First-principles data

compound; space group; case; measured; method; remark; result
ThPa2Fe; Cmcm; -; -; r²SCAN; -; resistivity times mean free path along worst axis 16.6 ×10⁻¹⁶ Ω m²
InGaAsP; R3m; (01-18) facet, outermost layer GaAs, subsurface InP, from the bulk band edges; -; r2SCAN+rVV10; -; surface electron affinity 4.6 eV
Sc3Pd7Si4; C2/m; -; -; r²SCAN; -; "interband ε2 (3 eV) 12; interband ε2 (5 eV) 6.6"
Sc2AgIn3; Pmm2; -; -; r²SCAN; -; resistivity times mean free path along worst axis 22.5 ×10⁻¹⁶ Ω m²
V6AuSn; Amm2; -; -; r²SCAN; -; "elastic constant (C11) 272 GPa; elastic constant (C12) 113 GPa; elastic constant (C13) 61.0 GPa; elastic constant (C22) 197 GPa; elastic constant (C23) 111 GPa; elastic constant (C33) 208 GPa"
Zn15SnGe16As8P24; P1; (11-2) facet; -; r²SCAN; -; surface energy 0.8 J/m2
Ba2CaTeO6; Fm-3m; Ca-on-Te antisite defect (Ca_Te); -; r2SCAN with HSE06 band edges; -; "unpaired electrons (charge -1) 1; unpaired electrons (charge -2) 0.00; unpaired electrons (charge -3) 1; unpaired electrons (charge -4) 0.00"
Cs3KMg2Cl8; P-3m1; -; -; r2SCAN with spin–orbit coupling; -; "valence spin splitting 0.00 meV; valence spin splitting coefficient α 0.00 eV Å; conduction spin splitting 0.00 meV; conduction spin splitting coefficient α 0.00 eV Å"
Sc3Rh2; P-3m1; (0001) facet, 5.5 Å thick; -; PBEsol; -; surface energy 1.0 J/m2
Rb3Ho(PO4)2; P-3m1; -; -; r2SCAN shifted to the HSE06 gap; -; "refractive index at long wavelengths 1.62; electronic permittivity 2.62; refractive index at 589 nm 1.63; birefringence at long wavelengths 0.010; birefringence at 589 nm 0.011; Abbe number 69"
pašavaite (Pd3Pb2Te2); -; -; -; r²SCAN; -; "interband ε2 (3 eV) 14; interband ε2 (5 eV) 6.3"
HgGeSb2; I-42d; (110) facet, 9.0 Å thick; -; HSE06; -; surface ionization energy 4.7 eV
MgNiSn; Pnma; -; -; r²SCAN; -; "absorption of a small sphere in water (400 to 700 nm) 19 μm²/μm³; absorption of a small sphere in water (700 to 1350 nm) 6.6 μm²/μm³"
Zn0.875Mg0.125GeP2; I-42d; random alloy; -; r²SCAN; -; volume 20 Å³/atom
Pm-3m LaB6(111) on P63mc ZnO(11-20); -; -; -; r2SCAN+rVV10; this method failed a lab check: work of separation; work of separation 1.41 J/m²
YAgSe2; P212121; -; -; r2SCAN with spin–orbit coupling; -; undoped Seebeck coefficient (900 K) 97 μV/K
Ag5Cr2F12; C2/m; -; -; r2SCAN+U; -; "shear modulus 12.2 GPa; Young's modulus 34.3 GPa; Poisson ratio 0.40; density 5.32 g/cm³; hydrostatic bulk modulus 53.9 GPa; universal anisotropy index 3.9"
GeSiTe3; P-31m; -; -; r2SCAN+D4; -; "shear modulus 13 GPa; Young's modulus 33 GPa"
Mg5Rh4In; P4/mmm; -; -; r²SCAN; -; "mean Bader basin volume (Mg) 5.5 Å³; mean Bader basin volume (Rh) 25.9 Å³; mean Bader basin volume (In) 30.4 Å³"
Pd4PtAu7; P-3m1; -; -; r²SCAN; -; mean interband ε2 from 800 to 2500 nm 36
Lu2Ni3Si; P63/mmc; (10-12) surface, no spin; -; r²SCAN; -; surface energy 1.7 J/m2
NiPtSi; P4/nmm; -; NiPtSi (P-62m): band gap 0 eV (metallic, no gap); r²SCAN; -; calculated band gap with spin-orbit coupling 0.00 eV
C20H22Cl2N2O6PdS2; P-1; -; -; r2SCAN+rVV10 shifted to the HSE06 gap; -; "calculated onset above band gap 0.37 eV; onset of direct absorption at 10 per μm 3.12 eV; direct absorption at 589 nm 0.00 per μm; efficiency of an ideal solar cell 0.5 μm thick by direct absorption 4.9 %"
La6IrO12; R-3; -; -; r²SCAN; -; mean electron mass 37.00 m_e